Calculated properties

- RbFeO2 (P21): r²SCAN+U G 19 GPa, Young's modulus E 49 GPa
- TiSi$_{2}$(111) [Fddd]/SnS(100) junction: r²SCAN+rVV10 shortest nearest-neighbour distance across the interface 2.28 angstrom, interfacial dipole energy 0.35 eV
- SnMnNa2Se4 (I-4): HSE06 calculated electronic band gap 2.21 eV
- glassy GeO$_{2}$, zinc dopant on a germanium site: HSE06 (remark: this method missed its lab check; a learned potential made the glass; only 3 of 6 sites gave a value) spread (1σ) across sites of the vertical defect level above E$_{v}$ for charge -1 to 0 0.03 eV
- geikielite (MgTiO3) (R-3), Mg migration by the interstitial mechanism, charge: 2, path: the easiest: r²SCAN on a learned potential's paths E$_{mig}$ 2.17 eV
- L10 MnPd (P4/mmm): LDA noncollinear stabilization energy relative to the most stable collinear configuration 0.0 meV per magnetic atom, non-collinear energy gain ΔE at fixed cell and atomic positions 0.0 meV per magnetic atom, noncoplanar stabilization energy relative to the most stable coplanar or collinear spin configuration 0.0 meV per magnetic atom, energy gain of the lowest magnetic state found (collinear or noncollinear) over the trial's own order 0.0 meV per magnetic atom, net moment per magnetic atom from an unconstrained noncollinear calculation 0.00 μB, magnetization allowing for noncollinear spins 0.00 T
- Ga$_{8}$Au$_{2}$Pd$_{3}$ (Cmmm): r2SCAN unscreened Drude plasma frequency ħω_p 5.74 eV, minimum unscreened plasma energy over polarizations 5.13 eV, energy of the lowest-lying plasmon 14.12 eV, −ε′/ε″ (633 nm) 0.42, solar absorptivity of the opaque material 29 %, light transmittance τ$_{v}$ of a 10 nm layer 20 %
- InCa$_{3}$O (Pm-3m), at 4 GPa: HSE06 volume 21.8 Å^3/atom
- α-beryllium oxide: LAK isotropic shear modulus 171 GPa, isotropic Young's modulus 407 GPa, polycrystalline Poisson's ratio ν 0.192, stiffness matrix element C11 464 GPa, stiffness matrix element C12 114 GPa, stiffness matrix element C13 82.9 GPa; vs experiment: shear modulus = 165 GPa (293 K, polycrystal average from single-crystal data), Young's modulus = 310 GPa (ceramic, 98% BeO), Poisson's ratio = 0.201 (isotropic average of measured elastic constants), C11 = 470 GPa (bromellite, 298 K), C12 = 126.5 GPa (single crystal, 300 K), C13 = 88.48 GPa (hexagonal, single crystal, 298 K)
- AlInNa$_{2}$Te$_{4}$ (I-4): HSE06 magnetization M 0.00 μB/atom
- Ta(110) on SrF2(111) (fluorite structure): r²SCAN+rVV10 with HSE06 band edges electron injection barrier 2.36 eV
- Mg3Ag4Ge (I4/mmm): r2SCAN silver 4d density of states at the Fermi energy per eV per silver atom 0.030, germanium 4s density of states at the Fermi energy per eV per germanium atom 0.055, germanium 4p density of states at the Fermi energy per eV per germanium atom 0.47
- Ga$_{2}$Cu$_{2}$Te$_{3}$Se (C2): r²SCAN+rVV10 K$_{0}$ 61 GPa
- silver gallium sulfide (AgGaS$_{2}$) (P3m1): PBEsol lowest optical-branch frequency at the BZ center (negative for an imaginary mode) 59.59 cm⁻¹
- CdGeN2 (I-42d), N on Ge's site: r²SCAN with HSE06 band edges number of unpaired spins in charge state +1 0.00, number of unpaired spins in charge state 0 1
- InSbS$_{3}$ (Pnma), europium dopant on an antimony site, in the growth limit that most favours this defect: r²SCAN+rVV10 with HSE06 band edges formation energy ΔE$_{f}$ with the Fermi level at the center of the bandgap 0.53 eV